First-principles data

| crystal | space group | system | theory | remark | theoretical band gap E_g [eV] | measured |
|---|---|---|---|---|---|---|
| SnS2 (stannic sulfide) | #194 | - | r2SCAN+rVV10 | - | 1.7 | SnS2 (2H): band gap 2.18 eV |
| ordered WSe0.5STe0.5 | #8 | -1% strain applied along the [001] axis | HSE | - | 1.0 | - |
| CuGaAl4Se8 | #111 | - | DD-r2SCANH with spin-orbit coupling | - | 2.3 | - |
| Dy3O4Br | #63 | - | HSE | 4f levels left out | 5.7 | - |
| K2Cu3Ge5O14 | P-1 | - | HSE | - | 3.8 | - |
| Li2TlInS4 | #82 | - | r²SCAN | - | 2.0 | - |
| SrScSb (100) surface | #129 | film thickness 6.8 Å | GGA-PBEsol | - | 0.0 | - |
| SnSeTe (110) surface | #12 | film thickness 15.1 Å | GGA-PBEsol | - | 0.0 | - |
| Y2Ni2O7 | Fd-3m | - | B3LYP | - | 2.1 | - |
| TlUO3Cl | #11 | - | HSE | - | 3.5 | - |
| C11H12N2O2 | #2 | - | HSE | - | 4.0 | - |
| beta-bismuth orthotantalate | - | - | HSE | - | 4.3 | band gap 3.06 eV (powder, UV-vis diffuse reflectance) |
| Sc2ZnSi | P21/m | - | r²SCAN | - | 0.0 | - |
| CdHfF6 | #225 | lattice fixed to that of ZnHfF6 | DD-r2SCANH | - | 11.4 | - |
| ordered CdS0.2Se0.2Te0.6 | #160 | - | SCAN+rVV10 | - | 0.4 | - |
| Co5Ni3 | #65 | - | DFT-LDA | - | 0.0 | - |
| Ca3Mg2Ag3 | P63/mcm | - | r²SCAN | - | 0.0 | - |
| GaBPAs | #160 | - | HSE | - | 0.7 | - |
| TlI3 (thallous triiodide) | #165 | - | HSE | - | 2.0 | - |
| Ho3ONSe2 | #12 | - | HSE | 4f levels left out | 3.0 | - |
| Sr2CaBiP | #123 | - | r2SCAN+rVV10 | - | 0.3 | - |
| MnTaS4 | #31 | - | HSE | - | 0.0 | - |
| HfNiP2 | P4/nmm | - | HSE | - | 0.0 | - |
| MgHg2Be2S5 | #119 | - | B3LYP | - | 2.7 | - |
| K3LiNiO4 | C2/c | - | HSE | - | 1.5 | - |
| TiMo2 | #164 | - | HSE03 | - | 0.0 | - |
| ZnAl2Se4 (zinc aluminum selenide) | #156 | - | r²SCAN | - | 0.5 | ZnAl2Se4 (I-4): band gap 3.5 eV (single crystal, 298 K) |
| YTiTaO6 | P21/c | - | r2SCANh | - | 4.9 | - |
| Mo4Cr | #87 | - | GGA-PBEsol | - | 0.0 | - |
| LiBaHoS3 | #63 | - | HSE | 4f levels left out | 2.7 | - |
| ZnGeAs2 (zinc germanium diarsenide) | #115 | start: HSE06 | GW (G0W0@HSE06) | - | 0.3 | ZnGeAs2 (chalcopyrite, I-42d): band gap 1.15 eV (300 K) |
| TmOCl | #166 | - | DD-r2SCANH | 4f levels left out | 7.4 | - |